embedded-cluster CASCI(3,5) on r2SCAN orbitals gives Cr³⁺:Rb2NaScF6 a ⁴A_2g → ⁴T_2g absorption peak of 1.696 eV, a ⁴T_2 absorption–emission Stokes shift of 0.353 eV and an optical emission energy of 1.343 eV.

r2SCAN+rVV10 gives AlF3 (P6/mmm, #191) a formation energy per atom of -3.89 eV atom⁻¹. Measurements on AlF3 (hexagonal, R-3c) find a formation enthalpy of -1504.1 kJ/mol (298 K).

r2SCAN predicts that CuMn2O4 (Imma) has a calculated min. direct gap of 0.56 eV.

r2SCAN predicts that Ca4UTaO9 (P3c1) (remark: the magnetic order is undecided) has a largest atomic magnetic moment of 0.87 μB and a magnetic polarization J of 0.05 T.

r2SCAN+rVV10 gives FeSeI (Pmn21) an atomic volume of 29.9 Å3/atom.

PBEsol predicts that GeC (R-3m) (+2.4% uniaxial strain along [0001]) has an atomic volume of 12.5 Å3/atom.

r2SCAN gives AsCuNSr (P4/nmm, #129) a net magnetization of 0.00 μ_B/atom.

optB86b-vdW predicts that Ac2BiI2 (R-3m, #166) has an exfoliation energy per unit area of 14.5 meV Å⁻².

r2SCAN+rVV10 predicts that Ba2Ge3Te (Cmcm, #63) has a calculated bandgap energy of 0.00 eV.

r2SCAN predicts that RuSiTi (Ima2, #46) has a net magnetization of 0.00 μ_B/atom.

PBE predicts that SiSn (P-6m2) has a cell length a of 4.270 Å, a lattice constant c of 7.046 Å, a density ρ of 4.382 g/cm³ and an average distance from each atom to its closest neighbor of 2.503 Å.

GFN1-xTB (tight binding) predicts that zinc-blende AlAs (F-43m) (-0.75% biaxial strain in the (110) plane) (remark: without LO-TO splitting) has an ω_max(Γ) of 345 cm-1. When unstrained AlAs (zinc blende, F-43m) is measured, the highest zone-centre phonon is 363 cm⁻¹ (Raman).

r2SCAN+U predicts that Co2O7V2 (C2/c, #15) has a density ρ of 3.73 g/cm³.

PBEsol gives MnNSbU (P4/nmm, #129) (compare: mixture) a V0 (PBEsol) of 16.80 Å3/atom, a PBEsol formation energy of -0.633 eV atom⁻¹ and a largest magnetic moment on any atom in GGA-PBEsol of 2.75 μB.

r2SCAN gives S4V (Cccm, #66) a density ρ of 2.60 g/cm³ and a cohesive energy of 3.94 eV atom⁻¹. Measurements on S4V (patronite, C2/c) find a density of 2.82 g/cm³.

r2SCAN gives AlTiZn (Imma, #74) (remark: the magnetic order is undecided) a largest atomic magnetic moment of 0.69 μB, a magnetic polarization J of 0.00 T, an abs((N_↑ − N_↓)/(N_↑ + N_↓)) at EF of 0.0 % and an energy gain of the FM state over the most stable alternative spin configuration of -4 meV per magnetic atom.